We ran r²SCAN on Y3MgAlS7 (space group P63) and found that its powder d is 4.24 pm/V, its largest d with pump and harmonic polarised alike is 10.2 pm/V and its Miller ratio is 0.033 pm/V. We ran r²SCAN with spin–orbit coupling on electrons in corundum-type Mg₄Ta₂O₉ and found that its Seebeck coefficient at 600 K (doping 1e+18 per cm³) is -646 μV/K, its Seebeck coefficient at 600 K (doping 1e+19 per cm³) is -448 μV/K and its Seebeck coefficient at 600 K (doping 1e+20 per cm³) is -256 μV/K. We ran r²SCAN+rVV10 on RbBiPo₂ (space group R3̄m, No. 166) and found that its electrons per atom (filled shells, Rb 4p) is 6.0, its band centre from the valence band top (filled shells, Rb 4p) is -11.21 eV, its electrons per atom (filled shells, Bi 6s) is 2.0, its band centre from the valence band top (filled shells, Bi 6s) is -10.15 eV, its electrons per atom (filled shells, Bi 6p) is 2.6 and its band centre from the valence band top (filled shells, Bi 6p) is -2.60 eV. We ran r²SCAN+rVV10 on K₄Os₂OCl₁₀ (space group I4/mmm, No. 139) and found that its formation energy is -1.6 eV/atom. We ran r²SCAN+rVV10 with HSE06 band edges on a Ni (100) contact to single-layer PtS₂ (remark: the sheet didn't stay whole; this method failed a lab check: a barrier's change between two contacts, against spectra) and found that its electron barrier is 1.21 eV and its hole barrier is 1.44 eV. We ran r²SCAN on NbNiGa intermetallic (space group P6₃/mmc, No. 194) and found that its unscreened plasma energy of free electrons is 4.75 eV, its least unscreened plasma energy over polarisations is 2.96 eV, its lowest plasmon is 19.04 eV, its sunlight absorbed by an opaque piece is 42 %, its daylight through a 10 nm film is 22 % and its width of hyperbolic range is 0.00 eV. When interstitial H in Mg2SeS (space group P3m1) is calculated with HSE06, the transition level above valence band (+1/-1) is 2.37 eV and the transition level below conduction band (+1/-1) is 1.49 eV. When Tl₃TiBr₆ (thallium titanium bromide) (space group P2₁/c, No. 14) is calculated with r²SCAN+U+rVV10, the net magnetic moment is 0.1 μB/atom. We ran r²SCAN on Ta₂MoRh intermetallic (space group P4/mmm, No. 123) and found that its permittivity at 633 nm (ε1) is 7.6 and its permittivity at 633 nm (ε2) is 32. We ran r²SCAN+rVV10 on KAgYCl₅ (potassium silver yttrium chloride) (space group C2/c, No. 15) and found that its electrons per atom (filled shells, K 3p) is 6.0, its band centre from the valence band top (filled shells, K 3p) is -12.14 eV, its electrons per atom (filled shells, Ag 4d) is 9.9, its band centre from the valence band top (filled shells, Ag 4d) is -1.44 eV, its electrons per atom (filled shells, Y 4d) is 1.6 and its electrons per atom (filled shells, Cl 3p) is 5.5. When YFeCoSi2 (space group I-4m2) is calculated with r²SCAN, the permittivity at 633 nm (ε1) is -0.89 and the permittivity at 633 nm (ε2) is 13. When SrBSe3 (space group P21/c) is calculated with r²SCAN+rVV10, the electrons per atom (filled shells, B 2p) is 2.3, the electrons per atom (filled shells, Se 4p) is 4.5 and the band centre from the valence band top (filled shells, Se 4p) is -2.28 eV. When Ca2Rh3ZnGa4 (space group P-4m2) is calculated with r²SCAN, the formation energy is -0.6 eV/atom. When Au₃Pd intermetallic (space group Fmmm, No. 69) is calculated with HSE06, the density of states within about 0.4 eV of the Fermi level is 0.239 states/eV per atom and the highest zone-centre vibration of the computed cell is 165.4 cm⁻¹. When amorphous C76Si14O10 at 2.637 g/cm³ is calculated with r²SCAN+rVV10 (remark: a learned potential made the glass; this method failed its lab check; its conductivities tend to be low), the Allen-Feldman thermal conductivity (600 K) is 2.09 W/(m K). We ran r²SCAN+rVV10 on KPbCuCl₆ (potassium lead copper chloride) (space group C2, No. 5) and found that its net magnetic moment is 0.0 μB/atom. We ran r²SCAN on Ti₈NiAg₃ intermetallic (space group P4/mmm, No. 123) and found that its nearest neighbours (Ti–Ni) is 2.60 Å, its nearest neighbours (Ti–Ti) is 2.79 Å and its nearest neighbours (Ti–Ag) is 2.90 Å. We ran HSE06 with spin–orbit coupling on electrons in YB₂C₂ (space group P4/mbm, No. 127) and found that its highest power factor over relaxation time (300 K) is 1.2 ×10¹⁰ W/(m K² s), its highest power factor over relaxation time (600 K) is 4.5 ×10¹⁰ W/(m K² s) and its highest power factor over relaxation time (900 K) is 8.5 ×10¹⁰ W/(m K² s). When ScNbO₄ (scandium niobium oxide) (space group Pnc2, No. 30) is calculated with HSE06, the theoretical widest gap near the Fermi level is 4.923 eV and the theoretical gap between filled and empty levels is 4.923 eV. Measurements on ScNbO4 (monoclinic wolframite-type, P2/c) find a band gap of 4.8 eV (powder, UV-vis diffuse reflectance). We ran r²SCAN on Nd₂Ni₂In intermetallic (space group P4/mbm, No. 127) and found that its nearest neighbours (Ni–Ni) is 2.46 Å, its nearest neighbours (Nd–Ni) is 2.90 Å and its nearest neighbours (Ni–In) is 3.01 Å. We ran r²SCAN+rVV10 on InSe (0001) [P6̄m2] on rhombohedral CaGa₂As₂ (202̄5) and found that its work of separation is 0.29 J/m², its shortest distance across is 2.72 Å and its interface dipole is 0.67 eV. We ran r²SCAN+rVV10 on a bilayer with Bi₂Se₃ on top of GaS and found that its binding energy is 12.8 meV/Å², its spacing is 3.41 Å and its interface dipole is 0.0586 eV. When the (1 0 1) face of Ta₂V₂C₃ (tantalum vanadium carbide) (space group C2/m, No. 12) is calculated with r²SCAN, the surface energy is 2.3 J/m2. When NaPbF₃ (sodium lead fluoride) (space group R3c, No. 161) is calculated with r²SCAN shifted to the HSE06 gap with spin–orbit coupling, the refractive index at long wavelengths is 1.68, the electronic permittivity is 2.84, the refractive index at 589 nm is 1.72, the birefringence at long wavelengths is 0.002, the birefringence at 589 nm is 0.002 and the Abbe number is 30.